* sodium manganese titanium sulfide (Na3MnTi2S6) (P-1): HSE06 calculated least direct gap 1.31 eV
* C12H13Cl3O (P21): HSE06 calculated least direct gap 4.26 eV, calculated band gap with spin-orbit coupling 4.26 eV
* NaCeNiSe3 (P21/m): HSE06 calculated least direct gap 0.56 eV
* Cu2GeS3 (copper germanium sulphide) (Fdd2): HSE06 calculated least direct gap 1.05 eV, calculated band gap with spin-orbit coupling 1.04 eV, calculated least direct gap with spin-orbit coupling 1.04 eV [experimental value: Cu2GeS3 (Cc): band gap 1.59 eV (exciton photoluminescence)]
* Al17P18H3 (Cm): HSE06 calculated least direct gap 2.63 eV
* Be49C17N10 (Cm): HSE06 calculated least direct gap 2.91 eV
* AcRh(BO3)2 (R-3): HSE06 calculated least direct gap 4.00 eV, calculated band gap with spin-orbit coupling 3.78 eV, calculated least direct gap with spin-orbit coupling 3.98 eV
* C16H15N3O6 (P1): HSE06 calculated least direct gap 2.77 eV, calculated band gap with spin-orbit coupling 2.63 eV
* rubidium sodium gold oxide (RbNa2AuO2) (Pnnm): HSE06 calculated least direct gap 3.49 eV, calculated band gap with spin-orbit coupling 3.26 eV, calculated least direct gap with spin-orbit coupling 3.26 eV
* IrBr2Cl (C2/m): HSE06 calculated least direct gap 3.02 eV, calculated band gap with spin-orbit coupling 2.91 eV, calculated least direct gap with spin-orbit coupling 2.97 eV
* strontium vanadium sulfide (Sr2VS4) (P21/m): HSE06 calculated least direct gap 1.95 eV
* AgMnVO4 (Pnma): HSE06 calculated least direct gap 3.31 eV
* strontium tin sulfide (SrSn2S4) (Pnma): r²SCAN+rVV10 calculated least direct gap 1.69 eV, calculated band gap with spin-orbit coupling 1.53 eV
* Si2(CN2)N2 (Cmc21): HSE06 calculated least direct gap 5.69 eV
* scheelite-type lead tungsten oxide, on the r2SCAN structure: r²SCAN0 calculated least direct gap 5.53 eV [experimental value: band gap 4.7 eV (thermoluminescence and photocurrent)]
* sodium lithium molybdenum chloride (Na2LiMoCl6) (R3): HSE06 calculated least direct gap 3.81 eV